rhombohedral AgScO2(01-12)/tetragonal tin dioxide (100) interface, coincidence cell 3
functional: r2SCAN+rVV10
work of separation: 1.62 J/m2
shortest film–substrate distance: 2.08 Å
interface dipole (ID): -1.78 eV

Cl3 Y2 [C2/m], mobile electrons
functional: r2SCAN + spin-orbit coupling
remark: The undoped crystal's own electrons and holes change the coefficient by 10 μV/K or more up to 10¹⁸ per cm³ at 600 K and up to 10¹⁹ at 900 K, and the second set's often at heavier doping and lower temperature too. Those values hang on the gap, and on giving electrons and holes the same relaxation time. r2SCAN usually makes a gap too narrow. HSE06 gives these bands a gap of 1.22 eV
peak τ-scaled power factor σS²/τ at room temperature: 9.5 ×10¹⁰ W/(m K² s)
peak τ-scaled power factor σS²/τ at 600 K: 23 ×10¹⁰ W/(m K² s)
peak τ-scaled power factor σS²/τ at 900 K: 31 ×10¹⁰ W/(m K² s)

C2 S1 Si1 Zr4 [P-6m2]
functional: r²SCAN
shortest Zr–C bond length: 2.31 Å
shortest Zr–S bond length: 2.67 Å
shortest Zr–Si bond length: 2.86 Å

Eu5 O12 Ru2 [C2/m], for T = 300 K
functional: r²SCAN
κL along a in a single 100 nm grain: 4.5 W m⁻¹ K⁻¹
intragrain lattice thermal conductivity along b for a grain size of 100 nm: 6.9 W m⁻¹ K⁻¹
c-axis lattice thermal conductivity of a single 100 nm grain: 4.0 W m⁻¹ K⁻¹

V2Se3 [P21/m]
functional: HSE06
effective mass of electrons: 1.40 m0

As16 Te3 [R-3m]
functional: r2SCAN+rVV10
intensity reflection coefficient at 450 nm: 65 %
intensity reflection coefficient at 550 nm: 61 %
intensity reflection coefficient at 633 nm: 60 %
intensity reflection coefficient at 650 nm: 60 %

B4 Gd1 Ir4 [P4_2/n]
functional: r²SCAN
largest magnetic moment from the spin density integrated over an atomic sphere: 7.01 Bohr magnetons

Ag1 In1 Te2 [P-4m2]
functional: r2SCAN+rVV10
B/G ratio: 3.35
longitudinal wave velocity: 3.26 km s⁻¹
transverse wave speed cT: 1.50 km s⁻¹
average sound velocity: 1.69 km s⁻¹
Debye temperature: 157 K
κph,min: 0.34 W m⁻¹ K⁻¹
experiment: Ag1 In1 Te2 (I-42d): longitudinal speed of sound = 3.125 km/s (polycrystal, 295 K, ultrasonic pulse-echo), transverse speed of sound = 1.504 km/s (polycrystal, 295 K, ultrasonic pulse-echo), mean speed of sound = 1.704 km/s (polycrystal); Ag1 In1 Te2 (chalcopyrite, I-42d): Debye temperature = 156 K (calorimetric, 0 K value, low-temperature specific heat)

C7H4N3OTl [P2_1/c]
functional: r2SCAN+rVV10
thallium electric field gradient (Vzz): -10.1 ×10²¹ V/m²
Tl quadrupolar asymmetry parameter ηQ: 0.80
oxygen electric field gradient (Vzz): 19.9 ×10²¹ V/m²
O quadrupolar asymmetry parameter ηQ: 0.97
O quadrupolar coupling constant CQ (absolute value): 12.3 MHz
highest O NQR frequency: 3.27 MHz

Ga1 Ir4 Sc5 [P4/mmm]
functional: r²SCAN
elastic shear modulus: 64.7 GPa
modulus of elasticity in tension: 170 GPa
Poisson's ratio σ: 0.31
mass density: 10.4 g/cm3
bulk modulus −V(∂P/∂V): 148 GPa
universal anisotropy index (5G_V/GR + KV/KR − 6): 0.67

Ca2MgWO6 [P21/c], (10-1) surface, ending in O over O, from the bulk band edges
functional: HSE06
surface ionization potential: 8.03 eV

Ca1 O2 Zn1 [Pna2_1]
functional: r²SCAN
remark: signs depend on the cell's orientation
NLO coefficient d33: -3.99 pm/V
NLO coefficient d31: -0.63 pm/V
NLO coefficient d32: -0.32 pm/V

Fm-3m NbC(100) on R-3m MgCN2(01-12)
functional: r2SCAN+rVV10
shortest film–substrate distance: 2.41 Å
interface dipole (ID): 0.59 eV

amorphous Si-doped Al2O3 (23 cation % Si)
functional: r2SCAN+rVV10
remark: a learned potential made the glass
ρ: 2.957 g/cm3
modulus of elasticity in tension: 135.029 GPa
mean number of nearest neighbours around a cation: 4.509
average bond length d_avg: 1.779 Å
E_form: -3.136 eV/atom

cubic zirconium nitride (100)/cubic lanthanum phosphide (100) interface
functional: r2SCAN+rVV10
remark: this method failed a lab check: work of separation
work of separation: 1.22 J/m2

CdN4H8Cl2 [C2/m]
functional: r²SCAN
median energy of optical excitations: 10.61 eV

Sc3P2 [Pnma], no spin
functional: r²SCAN
mass density: 3.43 g/cm3
cohesive energy Ec: 5.17 eV/atom
N(EF): 0.93 per eV per atom

As2 Cu1 Lu1 Mg1 [P3m1]
functional: PBEsol+D3
theoretical energy band gap: 0.22 eV

Ba1 O3 Se1 [P2_1/c]
functional: r²SCAN
Ba 5p electron count per atom (filled states): 5.9
centroid of the occupied Ba 5p PDOS (E_VBM = 0): -10.43 eV
Se 4p electron count per atom (filled states): 2.2
centroid of the occupied Se 4p PDOS (E_VBM = 0): -4.51 eV
O 2p electron count per atom (filled states): 5.0
centroid of the occupied O 2p PDOS (E_VBM = 0): -2.19 eV

Ag3 Au2 Mg4 [C2/m]
functional: r²SCAN
orbital-resolved DOS at EF for Ag 4d (eV⁻¹ per Ag atom): 0.029
orbital-resolved DOS at EF for Au 5d (eV⁻¹ per Au atom): 0.043

Pd14AgBi [P4/mmm]
functional: r²SCAN
Pd 4d electron count per atom (filled states): 9.3
mean energy of the filled palladium 4d states measured from the Fermi level: -2.40 eV
Ag 4d electron count per atom (filled states): 9.8
mean energy of the filled silver 4d states measured from the Fermi level: -4.18 eV
Bi 6s electron count per atom (filled states): 1.6
mean energy of the filled bismuth 6s states measured from the Fermi level: -11.63 eV

B2 Cr1 Fe5 Sc2 [P42_12]
functional: r²SCAN
density of electronic states at εF: 0.38 per eV per atom

Ti5CN4 [Immm]
functional: r²SCAN
density of electronic states at εF: 0.37 per eV per atom

Hf2 N4 V1 [P-1], spin-restricted
functional: r²SCAN
volume per atom: 12.5 A^3/atom

Al1 P3 Sr3 [Cmce], phosphorus interstitial, in the growth regime where the defect forms most readily
functional: r2SCAN+rVV10 with HSE06 band edges
ΔHf (EF = E_VBM + Eg/2): 2.02 eV

C14H26NiO6 [P-1]
functional: r2SCAN+rVV10
distance to the convex hull: 116 meV atom⁻¹
cohesive energy Ec: 4.45 eV/atom
mass density: 1.53 g/cm3

Ag3 Al2 Yb1 [Cmmm]
functional: r²SCAN
C_abs/V of a small sphere in water (400–700 nm): 23 μm²/μm³
C_abs/V of a small sphere in water (700–1350 nm): 5.0 μm²/μm³

Ag1 Ga1 Se3 Zn1 [C222_1], temperature: 600, bands: hse06, carriers: electrons, doping: 19
functional: AMSET without the carriers' screening of phonons (r2SCAN's bands fitted to HSE06's, with spin-orbit coupling)
μe (AMSET, 600 K): 201 cm²/Vs
electron drift mobility along the second-best axis at T = 600 K from AMSET: 203 cm²/Vs
ratio of POP to total scattering rate for electrons in the pristine crystal at T = 600 K: 96 %
intrinsic electron–polar-phonon scattering rate at 600 K: 59.5 per ps
AMSET-calculated mobility at 600 K for an electron concentration of 10¹⁹ cm⁻³: 143 cm²/Vs
electrical conductivity at an electron concentration of 10¹⁹ cm⁻³ and 600 K (AMSET): 229 S/cm

Au1 Pt3 [Pm-3m]
functional: TM
remark: doubtful
electronic density of states near the Fermi level (within about 0.4 eV): 1.124 states/eV per atom

ZrSn2O6 [Cmmm]
functional: r²SCAN
elastic shear modulus: 98 GPa
modulus of elasticity in tension: 253 GPa

Sc3RuPt2Ga3 [P-62m]
functional: r²SCAN
ħω_p: 3.13 eV
Fermi velocity vF (rms): 3.40 ×10⁵ m/s
ρ0λ product: 19.8 ×10⁻¹⁶ Ω m²
plasma frequency along the direction where it is lowest: 2.46 eV
highest plasma frequency ωp in any direction: 3.41 eV
product of resistivity and electron mean free path along the most favourable axis: 17.5 ×10⁻¹⁶ Ω m²

Ag3 Mg2 Zn3 [Pmmm]
functional: r²SCAN
density of electronic states at εF: 0.24 per eV per atom